Within r2SCAN, Ir2NTi6 (space group C2/m) is found to have a volume-normalized absorption cross section of a small nanosphere in water (400–700 nm) of 12 μm²/μm³ and a volume-normalized absorption cross section of a small nanosphere in water (700–1350 nm) of 5.0 μm²/μm³. Within rigid-ion Morse (force field), theta-Al2O3 is found to have an average volume per atom of 9 A^3/atom. Experimentally, it has a volume of 9.37 Å³/atom (diffraction). rocksalt CTa (uniaxial strain ∥ [111]: +3%, transverse dimensions constant) was studied in LDA, where its lowest optical phonon frequency at Γ (imaginary shown as negative) equals 532.7 cm⁻¹. GeP2Sr5 (space group P6_3/mmc) was studied in r2SCAN, where its mass per unit volume equals 3.48 g/cm3, its energy relative to competing phases equals 206 meV per atom, its cohesive energy equals 3.28 eV per atom and its density of states at the Fermi level equals 0.03 per eV per atom. BCo4La (space group P6/mmm) was studied in r2SCAN, where its mean atoms-in-molecules (AIM) charge on La equals 1.36 e, its mean atoms-in-molecules (AIM) charge on Co equals -0.21 e and its mean atoms-in-molecules (AIM) charge on B equals -0.53 e. Within r2SCAN with HSE06 band edges, a Cu-on-Si antisite in wurtz-stannite CdCu2S4Si (at the chemical potential limit most favorable to the defect) is found to have a defect formation energy at the valence band maximum (q = -3) of 6.27 eV. Within r2SCAN, Ca4PdAg (space group P4/mcc) is found to have a shear modulus G of 14.7 GPa, a modulus of elasticity in tension of 38.5 GPa, a Poisson's ratio σ of 0.31, a mass per unit volume of 3.53 g/cm3, a bulk modulus (K) of 33.3 GPa and a universal anisotropy index (5G_V/GR + KV/KR − 6) of 0.47. Cl6IrPbRb (space group P-31c) was studied in r2SCAN+rVV10, where its Vzz(Rb) equals -0.94 ×10²¹ V/m², its ηQ(Rb) equals 0.00, its abs(CQ) for Rb equals 3.03 MHz, its highest ν_NQR(Rb) equals 1.52 MHz, its Vzz(Pb) equals 17.0 ×10²¹ V/m² and its ηQ(Pb) equals 0.00. Within r2SCAN, OSc6Zr2 (space group C2/m) is found to have a logarithmic volume derivative of the magnetic moment of 1.00 and a bulk modulus (K) of 73.2 GPa. C16H38N4O4 (space group P-1) was studied in r2SCAN+rVV10, where its effective mass of holes at 4° to the b-axis equals 18 m_0. Within HSE06, icosahedral boron arsenide (AsB6) is found to have a calculated Eg^dir of 3.58 eV. In experiments on AsB6 (R-3m), the smallest direct gap is 3.46 eV (film, room-temperature spectroscopic ellipsometry). Nb14SnTa (space group P4/mmm) was studied in r2SCAN, where its L* value equals 80, its CIELAB a* equals 6, its b* (CIELAB color) equals 3 and its CIELAB chroma C* equals 7.